Laboratory data

composition	conventional cell volume (experimental)
AlV2O4 (Fd-3m, Z = 8, diffraction)	549.8 Å³, or 9.82 Å³ per atom
K4ZnP2 (R-3m, hexagonal axes, 21 atoms per cell, diffraction)	725.2 Å³, or 34.53 Å³ per atom
YbZn2Sb2 (trigonal CaAl2Si2 type, P-3m1, 5 atoms per cell, 173 K, single crystal x-ray diffraction)	126.2 Å³, or 25.23 Å³ per atom
YPb2 (Cmcm, Z = 4, diffraction)	333.3 Å³, or 27.77 Å³ per atom
Mn2VAl (L21, Fm-3m, 16 atoms per cell)	202.8 Å³, or 12.67 Å³ per atom
C9H8O2S (P-1, 40 atoms per cell, 293 K, diffraction)	407.1 Å³, or 10.18 Å³ per atom
ZrO2 (cubic, Fm-3m, 12 atoms per cell, high-temperature phase)	131.9 Å³, or 10.99 Å³ per atom
BaF2 (fluorite, Fm-3m, 12 atoms per cell)	238.2 Å³, or 19.85 Å³ per atom
KVS2O9 (P212121, Z = 4, diffraction)	700.8 Å³, or 13.48 Å³ per atom
Nb3Ge (A15, Pm-3n, Z = 2, neutron-irradiated to 3.4e19 n/cm2, order parameter 0.46)	138.5 Å³, or 17.31 Å³ per atom
AgMo6S8 (rhombohedral Chevrel phase, R-3, hexagonal axes, 45 atoms per cell)	812.6 Å³, or 18.06 Å³ per atom
BeSe (zinc blende, F-43m, 8 atoms per cell, 298 K)	136.4 Å³, or 17.05 Å³ per atom
NdRhIn5 (P4/mmm, Z = 1, single crystal, single-crystal X-ray diffraction)	160.8 Å³, or 22.97 Å³ per atom
SrCd (cubic, Pm-3m, Z = 1)	64.14 Å³, or 32.07 Å³ per atom
Ti2GeC (P63/mmc, Z = 2, 298 K)	106.1 Å³, or 13.27 Å³ per atom
Pt8In2P (tetragonal, P4/mmm, Z = 1)	171.9 Å³, or 15.63 Å³ per atom
LiSn4Ru (I4/mcm, 24 atoms per cell, diffraction)	490.4 Å³, or 20.43 Å³ per atom
Sb (A7, alpha-arsenic type, R-3m, hexagonal axes, 6 atoms per cell)	180.1 Å³, or 30.02 Å³ per atom
Pb2SnO4 (tetragonal, P42/mbc, 28 atoms per cell)	482 Å³, or 17.21 Å³ per atom
LaBPd3 (Pm-3m, Z = 1, diffraction)	75.63 Å³, or 15.13 Å³ per atom
C7H8O3 (P-1, Z = 2, 293 K, diffraction)	344.2 Å³, or 9.56 Å³ per atom
Ni2Mo3N (P4132, Z = 4, synchrotron powder X-ray diffraction)	292 Å³, or 12.17 Å³ per atom
FeB (Pnma, Z = 4, diffraction)	65.61 Å³, or 8.20 Å³ per atom
Bi2Sr2Ca2Cu3O10 (2223, tetragonal, I4/mmm, Z = 2, oxygen content nominal)	541.4 Å³, or 14.25 Å³ per atom
PNCl2 (P212121, Z = 20, diffraction)	1884 Å³, or 23.55 Å³ per atom
Cs4Mn2PdF12 (I41/amd, Z = 4, diffraction)	1417 Å³, or 18.65 Å³ per atom
LuFeO3 (P63cm, Z = 6)	360.6 Å³, or 12.02 Å³ per atom
H12PbC3Br4N2 (P212121, 88 atoms per cell, 100 K, diffraction)	1211 Å³, or 13.76 Å³ per atom
Yb3In3Ge2Au (P-62m, Z = 1, 293 K, diffraction)	204.9 Å³, or 22.77 Å³ per atom
LaCu2In (MnCu2Al type, Fm-3m, 16 atoms per cell)	320.7 Å³, or 20.04 Å³ per atom
Ge3Pb5O11 (P-6, Z = 3, diffraction)	957 Å³, or 16.79 Å³ per atom
Rb (bcc, A2, Im-3m, 2 atoms per cell, 273 K)	185.2 Å³, or 92.60 Å³ per atom